Simulation summary

According to PBEsol, antifluorite Li2S (space group Fm-3m, No. 225) (10 GPa) has a V/N of 13 Å³/atom. As measured, Li2S (Fm-3m) at ambient pressure has a volume of 15.62 Å³/atom (diffraction). At the r²SCAN level, antifluorite Rh2P shows an electronic DOS in a window of about ±0.2 eV centered on the Fermi energy of 0.312 states/eV per atom and a mean carrier speed at the Fermi energy of 8.782 10⁵ m/s. According to r2SCAN+rVV10, Cl1 I3 Pt1 (space group Pc, No. 7) has a ρ of 6.37 g/cc and a cohesive energy of the solid of 2.62 eV/atom. At the vdW-DF3-opt2 level, 1T-TaS2 shows an E_form of -1.1 eV/atom. Measurements on TaS2 (hexagonal) find a formation enthalpy of -354 kJ/mol (298 K). At the r2SCAN+rVV10 level, monoclinic Ca2Nb2O7 shows a V/N of 13 Å³/atom. Measurements on it find a volume of 12.75 Å³/atom (diffraction). At the r²SCAN level, Na2 O3 Si1 (space group Cmc2_1, No. 36) shows a calculated band-gap energy of 4.7 eV. At the Boltzmann equation in r2SCAN level, K4MgZnO4 (space group Pban) (temperature: 300) shows an average κ_L (r2SCAN, 300 K) of 1.64 W/(m·K), a worst-direction phonon thermal conductivity k_ph at 300 K (Boltzmann transport, r2SCAN) of 1.06 W/(m·K), an anisotropy factor κ_lat(max)/κ_lat(min) at T = 300 K from the BTE with the r2SCAN meta-GGA of 2.25, a ⟨Γ/ω⟩ (phonon BTE, r2SCAN, 300 K) of 5.1 % and a coherence fraction κ_C/(κ_P + κ_C) at 300 K from r2SCAN BTE calculations of 27 %. According to r2SCAN, from the optical spectrum, Sr1 Tl3 (space group P6_3/mmc, No. 194) has a plasma frequency of the Drude term of 5.01 eV. At the HSE06@PBE level, the (010) surface of In2GaP2As (space group Imm2) (12.2 Å film) shows a surface IP of 5.3 eV. According to r²SCAN, ZnCl2 (space group Pnma) has an E_form of -1.3 eV/atom. In experiments on ZnCl2 (ZnCl2 type), the formation enthalpy is -415 kJ/mol. According to r²SCAN, Al2 K3 O12 V3 (space group Ia-3d, No. 230) has a V/N of 12 Å³/atom. According to r²SCAN, Sc3 Sn1 (space group Pm-3m, No. 221) has a maximum on-site magnetic moment of 0.65 μB, a magnetization of 0.34 T, a Fermi-level spin polarization magnitude of 55 % and an energetic preference for ferromagnetism over the lowest-lying alternative ordering of 43 meV per magnetic atom. At the PBE level, Cu2S3 (space group P-1) shows a ρ of 3.90 g/cc, an E_compound − E_competing phases of 33 meV/atom, a cohesive energy of the solid of 3.37 eV/atom and a DOS(E_F) of 0.41 per eV per atom. At the RPBE level, rock-salt TiN (space group Fm-3m) (+2.4% uniaxial strain along [111]) shows a (ρλ)_ab of 5.832 10⁻¹⁶ Ω m² and a ρλ along the c-axis of 6.337 10⁻¹⁶ Ω m². At the r2SCAN+U fit to orders level, Co1 F3 (space group Pnma, No. 62) shows a magnon band width W_mag (fit to spin configurations) of 74 meV, a Weiss temperature θ from a fit to spin-configuration energies of -604 K, a magnon velocity from energy mapping of 24.4 km/s and a mean-field Néel temperature T_N from energy mapping of 567 K. According to PBE, Pt2 Si1 (space group Fm-3m, No. 225) has a ρ of 14.69 g/cc, an E_compound − E_competing phases of 14 meV/atom, a cohesive energy of the solid of 5.91 eV/atom and a DOS(E_F) of 0.71 per eV per atom. Experimentally, Pt2 Si1 (I4/mmm) has a density of 16.268 g/cm³ (X-ray).